Ti3SiC2 (P63/mmc): theory against experiment

Highest zone-center phonon (calculated without LO-TO splitting). Calculations give 682 cm⁻¹ with r2SCAN. In the lab it is 673 cm⁻¹ (Raman).

Thermal expansion at 300 K. Calculations give 7 10⁻⁶/K with PBEsol, 6.8 10⁻⁶/K with PBEsol, quasi-harmonic to first order, 7.1 10⁻⁶/K with r2SCAN and 7.06 10⁻⁶/K with r2SCAN, quasi-harmonic to first order. In the lab it is 9.1 10⁻⁶/K (312 MAX phase, polycrystal, dilatometry) and 8.9 10⁻⁶/K (323 to 1473 K).

Transverse speed of sound. Calculations give 5.73 km/s with LDA, 5.62 km/s with OFR2, 5.69 km/s with PBEsol, 5.8 km/s with r2SCAN+D3, 5.73 km/s with r2SCAN, 5.77 km/s with r2SCAN+D4, 5.83 km/s with revPBE+D3, 5.58 km/s with PBE, 5.53 km/s with rVV10, 5.75 km/s with SCAN, 5.79 km/s with MS2, 5.63 km/s with optB86b-vdW, 5.82 km/s with LAK and 5.35 km/s with PET-OMAD-S (machine-learned potential). Measurements give 5570 m/s, or 5.57 km/s (312 MAX phase), 5.61 km/s (polycrystal) and 5.67 km/s (polycrystal, resonant ultrasound spectroscopy).

Resistivity at 300 K. Calculations give 18.94 μΩ cm with r2SCAN, 15.53 μΩ cm with PBEsol and 18.8 μΩ cm with phonons alone in r2SCAN, at 300 K. Measurements give 22 μΩ cm (295 K).

Shear modulus. Calculations give 154 GPa with r2SCAN+D3, 162 GPa with PBE0, 122 GPa with BLYP, 140 GPa with PBE, 155 GPa with LDA, 134 GPa with RPBE, 159 GPa with HSE06, 178 GPa with HSE06+D3, 148 GPa with r2SCAN, 147 GPa with vdW-DF-cx, 132 GPa with PET-OMAD-S (machine-learned potential), 151 GPa with LAK, 135 GPa with revPBE and 150.6 GPa with PBEsol. Experiment gives 144 GPa (polycrystal, 298 K, resonant ultrasound spectroscopy), 134 GPa (ceramic) and 143.8 GPa.

Debye temperature. Calculations give 835 K with LDA, 799 K with PBE, 822 K with r2SCAN, 836 K with r2SCAN+D3, 822 K with PBEsol, 809 K with optB86b-vdW, 849 K with HSE06, 803 K with BEEF-vdW, 788 K with revPBE, 848 K with revPBE+D3, 788 K with rVV10, 830 K with PBE+D3, 856 K with PBE0 and 832 K with MS2. Measurements give 784 K (312 MAX phase, from elastic constants), 813 K (312 MAX phase, from elastic constants) and 700 K.

Density. Calculations give 4.54 g/cm³ with rev-vdW-DF2, 4.51 g/cm³ with r2SCAN, 4.482 g/cm³ with PBE and 4.61 g/cm³ with PBEsol. Measurements give 4.5 g/cm³ (polycrystal, 298 K) and 4.52 g/cm³ (theoretical (X-ray) density).

Longitudinal speed of sound. Calculations give 9.18 km/s with vdW-DF3-opt2, 9.37 km/s with LDA, 8.72 km/s with BLYP, 9.31 km/s with r2SCAN, 8.62 km/s with vdW-DF2, 9.45 km/s with LAK, 9.01 km/s with rVV10, 9.43 km/s with revPBE+D3, 9.36 km/s with r2SCAN+rVV10, 9.36 km/s with SCAN, 9.09 km/s with PBE, 9.24 km/s with vdW-DF-cx, 9.16 km/s with rev-vdW-DF2 and 9.27 km/s with PBEsol. Measurements give 9.14 km/s (polycrystal).

Heat capacity at 300 K. Calculations give 113.4 J/(K mol Ti3SiC2) with r2SCAN, quasi-harmonic to first order, at constant pressure, with the electrons' part, if any, 113.4 J/(K mol Ti3SiC2) with r2SCAN and 112.8 J/(K mol Ti3SiC2) with PBEsol, quasi-harmonic to first order, at constant pressure, with the electrons' part, if any. In the lab it is 110 J/(mol K) (heat capacity, polycrystal, 295 K) and 110 J/(mol K) (heat capacity, ceramic, 298 K).

Lattice thermal conductivity at 300 K. Calculations give 19 W/(m K) with r2SCAN. Experiment gives 43 W/(m K) (thermal conductivity, ceramic, approximate typical value), 34 W/(m K) (thermal conductivity, 298 K) and 32.4 W/(m K) (thermal conductivity, ceramic).